Within r²SCAN, TiTa2Si2 (titanium tantalum silicide) [P4/mbm, tetragonal] is found to have a real dielectric function ε1(633 nm) of -0.40 and an optical dielectric constant (imaginary part, 633 nm) of 25.

AgInAl4Se8 (silver indium aluminum selenide) [C2, monoclinic] was studied in r2SCAN+rVV10, where its C11 equals 69.9 GPa, its C12 equals 35.7 GPa, its C13 equals 16.7 GPa, its C22 equals 56.8 GPa, its C23 equals 34.6 GPa and its C33 equals 69.7 GPa.

Within r2SCAN+rVV10, YOBr [R-3m, rhombohedral] is found to have a V/N of 20.8 Å3/atom.

Al migration by the interstitial mechanism in HfSiO4 (zircon-type, charge +3) was studied in CCSD(T) embedded in RPA+ (remark: this method missed its lab check), where its activation energy for migration along [0 0 1] equals 0.57 eV.

Be3Mn4Si3O12S [P-43n] was studied in r2SCAN+U and HSE06, where its ωLO,max equals 1025 cm^-1.

garnet-type Fe2Mn3Ge3O12 was studied in r2SCAN+U, where its Vzz at the Mn nucleus equals -2.57 ×10²¹ V/m², its Mn quadrupolar asymmetry parameter ηQ equals 0.38, its Mn NQCC (absolute value) equals 20.5 MHz, its highest-frequency Mn NQR line equals 5.98 MHz, its Vzz at the Fe nucleus equals -0.02 ×10²¹ V/m² and its Fe quadrupolar asymmetry parameter ηQ equals 0.00.

Within r²SCAN, ZrPo [P63/mmc, hexagonal] is found to have a bare conduction-electron plasma energy Ep of 2.65 eV, a minimum unscreened ħω_p over polarizations of 2.60 eV, a ħω of the lowest plasmon of 17.44 eV, an αs (opaque sample) of 46 %, a T_vis of a 10 nm film of 26 % and a hyperbolic spectral bandwidth Δ(ħω) of 0.00 eV.

Within r²SCAN, La2Bi2O7 (lanthanum bismuth oxide) [Fd-3m, cubic] is found to have a lanthanum 5d occupation number per atom of 1.1, an occupied La 5d band centre relative to EF of -3.95 eV, a lanthanum 4f occupation number per atom of 0.2, an occupied La 4f band centre relative to EF of -3.08 eV, a bismuth 6s occupation number per atom of 1.5 and an occupied Bi 6s band centre relative to EF of -9.31 eV.

Within r2SCAN+rVV10, Cs3AtCl2 [P-3m1, trigonal] is found to have a mn* parallel to the (001) plane of 0.38 m_0 and an electron effective mass along the c axis of 0.37 m_0.

Within r²SCAN, In8Rh8RuNi7Mg8 [I-4m2, tetragonal] is found to have a formation energy from the elements of -0.39 eV/atom.

CoPdF6 (cobalt palladium fluoride) [R-3, rhombohedral] was studied in r2SCAN+U, where its Vzz at the Co nucleus equals 8.79 ×10²¹ V/m², its Co quadrupolar asymmetry parameter ηQ equals 0.00, its Co NQCC (absolute value) equals 89.2 MHz, its highest-frequency Co NQR line equals 19.1 MHz, its Vzz at the F nucleus equals 22.0 ×10²¹ V/m² and its F quadrupolar asymmetry parameter ηQ equals 0.22.

TiCs2F2Br4 [C2/m, monoclinic] was studied in HSE06+BSE, where its EB of the lowest-lying direct exciton equals 1.703 eV and its first bright exciton energy EX equals 1.235 eV.

Within GGA-PBEsol, the Li-Pd-Al compound Li3Pd4Al [Im-3m, cubic] is found to have a theoretical band gap of 0.00 eV.

TiAl3-type InPd3 [I4/mmm, tetragonal] (-1% biaxial strain in the (001) plane) was studied in GGA-PBEsol, where its D(E) averaged from about 0.2 eV below to about 0.2 eV above EF equals 0.483 states/eV per atom, its average band velocity magnitude at EF equals 5.574 10⁵ m/s, its ΔE vs. the undeformed cell equals 1.394 meV/atom and its average of the two in-plane principal stresses (tension taken as positive) equals -1.270 GPa.

SrMgH4 [Cmc21] was studied in r²SCAN, where its max. longitudinal piezo coefficient e equals 0.74 C/m², its longitudinal d_max equals 19.3 pC/N, its maximum shear piezoelectric charge constant equals 22.0 pC/N, its absolute hydrostatic piezoelectric constant dh equals 6.8 pC/N, its longitudinal piezoelectric g constant maximised over direction equals 178 mV m/N and its maximum thickness-mode electromechanical coupling coefficient k_t² equals 8.8 %.

Within HSE, Ag4SiO4 [P42/n] is found to have a K_HSE06 of 63 GPa, a shear modulus calculated with the HSE06 hybrid functional of 11 GPa and a Young's modulus calculated with HSE06 of 32 GPa.

α-B6O was studied in r²SCAN, where its DOS effective mass md* of the conduction band equals 0.33 m_0, its electron effective density of states (Nc) at 300 K equals 4.8e+18 cm⁻³, its CB1–CB2 separation equals 2.41 eV, its hole effective mass equals 0.54 m_0, its hole DOS mass mdh equals 0.87 m_0 and its valence band effective density of states Nv at 300 K equals 2e+19 cm⁻³.

PuTlGeO5 [P-1, triclinic] was studied in r2SCAN shifted to the HSE06 gap, where its long-wavelength index of refraction equals 2.27, its electronic dielectric constant equals 5.13, its RI at 589 nm equals 2.59, its long-wavelength Δn equals 0.155, its Δn at 589 nm equals 0.310 and its photon energy at which the direct absorption coefficient reaches 1 μm⁻¹ equals 2.04 eV.

Within r2SCAN+rVV10, HoNdH2Cl4 [P-6m2, hexagonal] (remark: 4f levels left out) is found to have a formation energy relative to the convex hull of 14 meV/atom and a mass density of 4.65 g/cm3.

Within r2SCAN+rVV10, hexagonal gallium(II) sulfide (0001) covered by hexagonal molybdenum diselenide (0001) is found to have a work of interfacial separation of 0.269 J m-2, a minimum interfacial distance of 3.52 Å and a dipole potential step across the interface of 0.0246 eV.

Within HSE, ScCrO3 [Pnma] is found to have a maximum magnitude of the atomic-sphere moment μ(Cr) of 2.39 μ_B. Measurements on it find an ordered moment of 2.7 μB (for Cr, at 1.5 K, by neutron diffraction, on a powder).

Within r2SCAN+U, VO2 (vanadium oxide) [P-1, triclinic] (at 600 K) is found to have a lattice contribution to the thermal conductivity of 2.6 W/mK, a lattice thermal conductivity without isotope scattering of 2.6 W/mK, a phonon thermal conductivity for a grain size of 100 nm of 2.4 W/mK, a lattice thermal diffusivity of 0.76 mm²/s, a CV of 3.39 MJ/(m³ K) and a specific-heat-weighted anharmonic phonon linewidth in percent of frequency of 7.0.

the Cu-Mg-Zn compound CuMg3Zn2 [Amm2, orthorhombic] was studied in r²SCAN, where its V/N equals 17.5 Å3/atom.

Within HSE, UCl3F [C2/m, monoclinic] is found to have a theoretical band gap of 3.09 eV.